First-principles data

| compound | symmetry | system | lab value | functional | remark | result |
|---|---|---|---|---|---|---|
| CoLaN3 | C2/m | (010) facet, 6.0 Å thick film | - | HSE06 hybrid DFT | - | computed smallest direct gap 0.845 eV |
| Nb4ZnSnC2 | P-6m2 | (11-20) surface, 4.8 Å film | - | PBEsol+DMFT | - | largest lasting magnetic moment of any d shell in the paramagnetic regime 0.112 μB; maximum equal-time d-shell moment 1.708 μB; quasiparticle mass enhancement 1.092 |
| MgNi3Sc2 | P4/mmm | - | - | r2SCAN meta-GGA | - | spectral position of the reflectivity minimum 480 nm; R at the reflectance dip 37 % |
| C16H28Mg3N2O24 | P-1 | - | - | r2SCAN+rVV10 | - | rate of change of the band gap with pressure -18.4 meV/GPa; computed volumetric deformation potential of the energy gap 0.54 eV; computed rate of change of the minimum vertical gap with the natural logarithm of volume 0.54 eV; bulk modulus −V(∂P/∂V) 29.2 GPa |
| Cr3Fe2O12 | R-3 | - | - | r2SCAN+U | - | heat of formation -1.63 eV/atom |
| Y3IrPd2Al3 | P-62m | - | - | r2SCAN meta-GGA | - | bare plasma frequency ω_pl 3.30 eV; Fermi velocity v_F (rms) 3.93 ×10⁵ m/s; ρ_0 × λ 18.4 ×10⁻¹⁶ Ω m²; plasma frequency along the direction where it is lowest 2.52 eV; ħω_p (max) 4.48 eV; ρλ product along the best axis 10.3 ×10⁻¹⁶ Ω m² |
| CaMn3O6 | Cmc21 | - | - | HSE06 hybrid DFT | - | largest sphere-integrated Mn moment magnitude 3.36 μB |
| Sr2PdZn | R3m | - | - | r2SCAN+rVV10 | - | E_hull 0.0 meV/atom; crystal binding energy relative to isolated atoms 2.95 eV/atom; density ρ 4.40 g/cm³ |
| DyGa4Ni | Cmcm | - | - | r2SCAN meta-GGA | - | interband contribution to ε_2 at 0.5 eV 73; interband contribution to ε_2 at 0.75 eV 55; interband contribution to ε_2 at 1 eV 37; interband contribution to ε_2 at 1.25 eV 34; interband contribution to ε_2 at 1.5 eV 32; interband contribution to ε_2 at 2 eV 27 |
| CGaScTi2 | P4/mmm | - | - | r2SCAN meta-GGA | - | mean atoms-in-molecules (AIM) basin volume for Sc 10.6 Å3; mean atoms-in-molecules (AIM) basin volume for Ti 11.6 Å3; mean atoms-in-molecules (AIM) basin volume for Ga 28.1 Å3; mean atoms-in-molecules (AIM) basin volume for C 14.6 Å3 |
| F-43m ZnTe(110) on P63mc BeO(11-20) | - | - | - | r2SCAN+rVV10 | - | ideal work of separation 0.191 J/m²; minimum distance across the interface d_min 3.16 Å; interface dipole potential 0.0666 eV |
| CuPS3 | P1 | - | - | PET-MAD-S 1.6 (machine-learned potential) | - | total energy minus that of the C2/m configuration in which 57% of pairs are unlike 75.54 meV/atom |
| Cu2HfSc | Fm-3m | - | - | r2SCAN meta-GGA | - | volume per atom 16.8 Å3/atom |
| KTl2BS3 | P21/m | - | - | r2SCAN+rVV10 | - | volume per atom 24.7 Å3/atom |
| B12LiMn31Si8 | Pm | (001) facet | - | r2SCAN meta-GGA | on the LiMn3 side of (001), with the saddle 0.72 eV below the gas | activation barrier E_a for dissociative adsorption of N2(g) calculated with the r2SCAN functional 0.00 eV |
| Sr3SiO | Pnma | (001) surface, 7.0 Å film | bulk Sr3SiO (Pnma): band gap 0.84 eV (powder, diffuse reflectance) | HSE12s | - | computed band gap 0.35 eV |